| crystal | symmetry | case | functional | remark | result | measured |
|---|---|---|---|---|---|---|
| rutile SnO2 | P42/mnm | +3.6% shear strain between [001] and [110] | PET-MAD-S 1.6+D3(BJ) (machine-learned potential) | without LO-TO splitting | highest zone-center phonon frequency 768 cm-1 | unstrained SnO2 (P42/mnm): highest zone-centre phonon 781 cm⁻¹ (Raman) |
| Ca5AgAu2 | I4/mcm | - | r2SCAN | - | mean Bader basin volume (Ca) 17.3 Å³; mean Bader basin volume (Ag) 56.9 Å³; mean Bader basin volume (Au) 41.5 Å³ | - |
| InRhMg3 | #12 | - | r2SCAN | - | permittivity at 633 nm (ε1) -2.8; permittivity at 633 nm (ε2) 17 | - |
| La3Y13O24 | C2 | electrons | HSE06 + spin-orbit coupling | - | highest power factor over relaxation time (300 K) 3.0 ×10¹⁰ W/(m K² s); highest power factor over relaxation time (600 K) 7.8 ×10¹⁰ W/(m K² s); highest power factor over relaxation time (900 K) 12 ×10¹⁰ W/(m K² s) | - |
| ErAl2 | Fd-3m | - | r2SCAN | - | colour CIELAB (L*) 84; colour CIELAB (a*) -3; colour CIELAB (b*) 4; colour CIELAB (C*) 5 | - |
| Hf2Mo2C3 | C2/m | - | r2SCAN | - | interband ε2 (3 eV) 14; interband ε2 (5 eV) 12 | - |
| Ti5V2O13 | P-1 | temperature: 300 | Boltzmann equation in r2SCAN+U | - | mean width of the phonons, as a share of their frequency, in r2SCAN+U at 300 K 3.0 %; share of the lattice thermal conductivity that is tunnelling between modes at 300 K by the Boltzmann equation in r2SCAN+U 21.94 % | - |
| Au (001)–ZnWO4 (010) (wolframite structure) interface | - | - | r2SCAN+rVV10 with HSE06 band edges | - | electron barrier 1.12 eV | - |
| Sr5Ga6O14 | P21/c | Ga on Sr's site, site 4e at 0.16 0.09 0.47, in the growth that favours it most | r2SCAN with HSE06 band edges | - | formation energy with Fermi level at valence band top (charge 0) 1.82 eV; formation energy with Fermi level at valence band top (charge -1) 5.07 eV | - |
| PbSnSi6 | #111 | - | PBEsol | - | bulk modulus 72 GPa | - |
| Sn2ZnBeAs4 | #82 | - | PET-OMat-S+D3(BJ) (machine-learned potential) | - | lowest optical phonon at the zone centre (negative if imaginary) 63.98 cm⁻¹; mean lattice thermal conductivity at 300 K 15.45 W/(m K); lattice thermal conductivity across the c axis at 300 K 16.12 W/(m K); lattice thermal conductivity along the c axis at 300 K 14.11 W/(m K); mean lattice thermal conductivity at 300 K with a single isotope of each element 16.13 W/(m K) | - |
| Ga4RhCoY2 | #38 | - | r2SCAN | - | volume 18 Å³/atom | - |
| Sr2CaP2O8 | #166 | (01-15)-oriented surface, top layer O, then 2 O, from the bulk band edges | r2SCAN | - | surface ionization energy 6.9 eV | - |
| V3CN2 | Amm2 | - | PBEsol | - | lowest optical phonon at the zone centre (negative if imaginary) 197.6 cm⁻¹; electron-phonon coupling constant λ 0.290; electrons' mean free path at 300 K 7.933 nm | - |
| Mg6LaCa5 | #71 | - | r2SCAN | - | mean interband ε2 from 800 to 2500 nm 26 | - |
| B2 InPd | - | - | r2SCAN+rVV10 | - | plasma frequency along a 8.07 eV; plasma frequency along b 8.07 eV; plasma frequency along c 8.07 eV; highest plasma frequency of any direction 8.07 eV | - |
| ordered Rb0.5Li0.5HgF4 | #2 | - | r2SCAN shifted to the HSE06 gap | - | refractive index at 589 nm (at 52° from a) 1.50; refractive index at 589 nm (at 39° from a) 2.01; refractive index at 589 nm (at 41° from c) 2.66 | - |
| ZnO2 | Pa-3 | - | r2SCANh | - | volume 10 Å³/atom | - |
| Ta4BaO6 | #123 | - | r2SCAN | - | formation energy -2.7 eV/atom | - |
| AcBiNa2F8 | #47 | - | r2SCAN | - | mean Bader basin volume (Na) 8.6 Å³; mean Bader basin volume (Bi) 16.6 Å³; mean Bader basin volume (Ac) 21.0 Å³; mean Bader basin volume (F) 15.7 Å³ | - |
| ZnAl2Se3S | P1 | - | r2SCAN | signs depend on the cell's orientation | piezoelectric stress coefficient (e21) 0.01 C/m²; piezoelectric stress coefficient (e22) 0.01 C/m²; piezoelectric stress coefficient (e23) 0.02 C/m²; piezoelectric stress coefficient (e24) -0.01 C/m²; piezoelectric stress coefficient (e25) -0.10 C/m²; piezoelectric stress coefficient (e26) 0.00 C/m² | - |
| cristobalite-type BPO4 | I-4 | on the r2SCAN structure | HSE06 with spin-orbit coupling | - | calculated least direct gap 9.75 eV | - |
| Ga2Co2Ge | #164 | point defect V_Co^×, Co-rich | r2SCAN | - | formation energy 0.2 eV | - |
| Y4Ag2GaAl | R-3m | (0001) surface, ending in Ag over Y and, on the other side, ending in Y over Ga | r2SCAN | - | mean surface energy 1.17 J/m²; mean tensile surface stress averaged over directions 1.2 N/m | - |
| AgMgSb | #216 | at 300 K | r2SCAN+rVV10 | - | lattice thermal conductivity 3.6 W/(m K); isotopically pure lattice thermal conductivity 3.6 W/(m K); lattice thermal conductivity in 100 nm grains 2.4 W/(m K); lattice thermal diffusivity 2.1 mm²/s; isochoric heat capacity 1.75 MJ/(m³ K); heat capacity weighted anharmonic linewidth percent of frequency 3.0 | AgMgSb (I-4c2): thermal conductivity 0.85 W/(m K) (300 K, less the electrons' part, fit to measured lattice thermal conductivity) |
| AmSe2Br2 | #12 | - | r2SCAN+rVV10 | - | magnetisation 0.50 T; spin polarisation at Fermi level 88 % | - |
| InBF4 | #62 | - | r2SCAN shifted to the HSE06 gap | - | onset of direct absorption at 1 per μm 5.51 eV; calculated onset above band gap 0.15 eV; onset of direct absorption at 10 per μm 5.64 eV; direct absorption at 589 nm 0.00 per μm; efficiency of an ideal solar cell 0.5 μm thick by direct absorption 0.0 % | - |
| amorphous germanium-antimony-selenium (29 at.% Ge, 20 at.% Sb and 51 at.% Se) | - | - | r2SCAN+rVV10 | a learned potential made the glass; its conductivities tend to be high | Cahill-Pohl minimum thermal conductivity at 300 K 0.31 W/(m K); Cahill-Pohl minimum thermal conductivity at high temperature 0.32 W/(m K); longitudinal speed of sound 2.54 km/s; transverse speed of sound 1.41 km/s | - |
| MgS | R3m | at 300 K | r2SCAN | - | lattice thermal conductivity 33 W/(m K); isotopically pure lattice thermal conductivity 35 W/(m K); lattice thermal conductivity in 100 nm grains 17 W/(m K); lattice thermal diffusivity 21 mm²/s; isochoric heat capacity 1.60 MJ/(m³ K); heat capacity weighted anharmonic linewidth percent of frequency 0.63 | - |
| AlMg2NaSeS3 | #8 | +1% biaxial strain in the (010) plane | GLLB-SC | doubtful | hole mass (harmonic mean over directions) 2.053 m_e | - |
| Si (100)/ZnIn2Se4 (100) stack | - | - | r2SCAN+rVV10 | - | work of separation 1.49 J/m²; shortest distance across 2.29 Å; interface dipole -0.825 eV | - |
| Cs2PtC2 (11-20) contacted by Cu (100) | - | - | r2SCAN+rVV10 with HSE06 band edges | this method failed a lab check: a barrier's change between two metals on one substrate | electron barrier 0.593 eV; hole barrier 0.921 eV | - |